With HSE06, we obtain for substitutional Ti on the Hf site (TiHf) in o-HfO2 (Pca2_1) a (+/0) CTL above the VBM of 0.50 eV, a (+/0) CTL below the CBM of 5.59 eV, a (0/−) CTL above the VBM of 3.72 eV, a (0/−) CTL below the CBM of 2.36 eV, a (−/2−) CTL above the VBM of 5.21 eV and a (−/2−) CTL below the CBM of 0.87 eV. With r2SCAN, we obtain for IrSiS (P21/c) (at 600 K) a median MFP of heat-carrying phonons of 91 nm, a v_median of heat-carrying phonons of 3.0 km/s and a median lifetime of the phonons responsible for heat conduction of 28 ps. With HSE06, we obtain for La2H4Se (R-3m) a calculated smallest direct gap of 2.98 eV and a calculated Eg (with SOC) of 2.88 eV. With HSE06, we obtain for akimotoite (MgSiO3) (R-3) a lowest optical-branch frequency at the BZ center (negative for an imaginary mode) of 286.6 cm^-1. Calculations on SiO2 (C2/m) with r2SCAN yield a volume per atom of 18.4 A^3/atom. In the lab, SiO2 (P3221) shows a volume of 12.57 Å³/atom (diffraction). Calculations on conduction-band electrons in NaZnSiO3(OH) (P2_12_12_1) with r²SCAN + spin-orbit coupling yield a highest power factor normalised by the relaxation time at 600 K of 7.7 ×10¹⁰ W/(m K² s) and a highest power factor normalised by the relaxation time at 900 K of 14 ×10¹⁰ W/(m K² s). With r2SCAN, we obtain for BaCa3Al8 (P3m1) a real part of the dielectric function at 633 nm of -5.0 and an imaginary dielectric function ε2(633 nm) of 17. Calculations on interstitial Mg in SnS2 (Fd-3m) with a hydrogen-like model (on r²SCAN's band mass) (remark: a hydrogen-like estimate) yield a min(ET − EV, EC − ET) for the deepest defect level of 0.17 eV.